With DFT (r2SCAN), we obtain for ZnBe₃Te₄ [C2, monoclinic] a theoretical band gap Eg of 2.45 eV. With mTASK, we obtain for a CaAl₂Te₄(100) slab [I422, tetragonal] (slab thickness = 4.0 Å) a theoretical band gap Eg of 3.76 eV. Calculations on ordered Mg₀.₅Zn₃.₅PdO₅ [P4̄m2, tetragonal] with DD-r2SCANH with spin-orbit coupling yield a theoretical band gap Eg of 2.52 eV. Calculations on IrNiCu₃Al₅ [Cm, monoclinic] (+4.5% [100]/[010] shear strain) with DFT (r2SCAN) yield a theoretical band gap Eg of 0.00 eV. Calculations on ordered GeSe₀.₅S₁.₅ [Pmc2₁, orthorhombic] with hybrid DFT (HSE06) (remark: doubtful) yield a theoretical band gap Eg of 0.26 eV. When MgZnO2 (alloy, P63mc) is measured, the band gap is 4.5 eV (film). Calculations on MgZnO2 [R-3m] with hybrid DFT (HSE06) yield a theoretical band gap Eg of 4.06 eV. Calculations on cesium cobaltinitrite (Cs₃Co(NO₂)₆) [Fm3̄, cubic] with hybrid DFT (HSE06) yield a theoretical band gap Eg of 4.57 eV. Calculations on Mn₅PdS₈ [F4̄3m, cubic] with hybrid DFT (HSE06) yield a theoretical band gap Eg of 0.00 eV. With DD-RSH-CAM with spin-orbit coupling, we obtain for rhombohedral BiAlO₃ [R3c, rhombohedral] a theoretical band gap Eg of 4.32 eV. Calculations on NiPt₂F₈ [C2/m, monoclinic] with hybrid DFT (HSE06) yield a theoretical band gap Eg of 2.84 eV. With hybrid DFT (HSE06), we obtain for green phase BaHo₂CuO₅ (remark: 4f levels left out) a theoretical band gap Eg of 3.75 eV. Calculations on SnBrI₃ [P2₁, monoclinic] (under 3 GPa pressure) with CAM-B3LYP yield a theoretical band gap Eg of 4.50 eV.